Pb₂ZrNbO₆ (space group #160), substitutional Bi impurity at the Pb site (site 1 of 2), 1-in-8 replacement by PBEsol (remark: doubtful: a missing or small moment may come from starting with too little spin, or none) → density of states within about 0.4 eV of the Fermi energy 0.182 states/eV per atom
W₂IrCu (space group #69) by r²SCAN+SOC → density of states within about 0.4 eV of the Fermi energy 0.834 states/eV per atom
SnSbAs₂ (space group #160), substitutional Pb impurity at the Sb site, 1-in-7 replacement by r²SCAN+rVV10 → density of states within about 0.4 eV of the Fermi energy 0.377 states/eV per atom
CaPtIn₅ (space group #123), substitutional Zn impurity at the Pt site, 1-in-4 replacement by r2SCAN → density of states within about 0.4 eV of the Fermi energy 0.361 states/eV per atom
SrAu₂Al₂ (space group #129), neutral Sr monovacancy, simulation box of 40 atoms by r2SCAN → density of states within about 0.4 eV of the Fermi energy 0.463 states/eV per atom
Au₂Ga₂Sb (space group #194) by vdW-DF3-opt2 → density of states within about 0.4 eV of the Fermi energy 0.364 states/eV per atom
HfZr₃Co₄Ni₄Zn₄ (space group #215) by HSE06 → density of states within about 0.4 eV of the Fermi energy 0.556 states/eV per atom
CaLa₃Te₄ (space group #65), neutral Te monovacancy (next to 2 Ca and 4 La), simulation box of 32 atoms by r²SCAN+D4+SOC → density of states within about 0.4 eV of the Fermi energy 0.630 states/eV per atom
cobalt metal (Co) (space group #225) by r2SCAN → density of states within about 0.4 eV of the Fermi energy 0.748 states/eV per atom, spin polarisation in the vicinity of the Fermi level -68.52 %, maximum site-projected spin moment 1.846 μ_B; vs observed: Co (cubic close-packed (fcc), nanocrystalline, Fm-3m): ordered moment = 1.8 μB (film, 21.6 nm, for Co, 300 K, SQUID magnetometry)
SrAu₃Si₂ (space group #2), substitutional Sn impurity at the Si site (6-fold site), 1-in-8 replacement by r²SCAN+SOC → density of states within about 0.4 eV of the Fermi energy 0.345 states/eV per atom
Ti₂Cr₆C₄AsP₃ (space group #8) by HSE06 → density of states within about 0.4 eV of the Fermi energy 0.302 states/eV per atom, spin polarisation in the vicinity of the Fermi level -1.76 %, maximum site-projected spin moment 2.638 μ_B
Ru₄ZrGe₃ (space group #229) by HSEsol → density of states within about 0.4 eV of the Fermi energy 0.155 states/eV per atom, isotropic shear modulus μ (Hill approximation) 109.3 GPa, aggregate Young's modulus Y (VRH) 287.3 GPa, ω_max(Γ) of the simulation cell 302.5 cm⁻¹, mixing energy relative to RuGe and RuZr in the Pm3̄m structure -60.63 meV per atom, Hill-averaged Poisson ratio 0.315
PdRhSe₃ (space group #148), substitutional Sc impurity at the Rh site, 1-in-6 replacement by r²SCAN+SOC → density of states within about 0.4 eV of the Fermi energy 0.531 states/eV per atom
Mg₅CdZn₄Sn₂ (space group #139) by PBEsol → density of states within about 0.4 eV of the Fermi energy 0.366 states/eV per atom, ω_max(Γ) of the simulation cell 250.8 cm⁻¹
TiZrSeTe3 (space group P1) by r²SCAN+D3(BJ) → density of states within about 0.4 eV of the Fermi energy 0.325 states/eV per atom
Sc₂IrCrO₈ (space group #65) by PBEsol → density of states within about 0.4 eV of the Fermi energy 0.453 states/eV per atom, spin polarisation in the vicinity of the Fermi level 21.42 %, isotropic shear modulus μ (Hill approximation) 84.84 GPa, aggregate Young's modulus Y (VRH) 223.6 GPa, maximum site-projected spin moment 1.224 μ_B, Hill-averaged Poisson ratio 0.318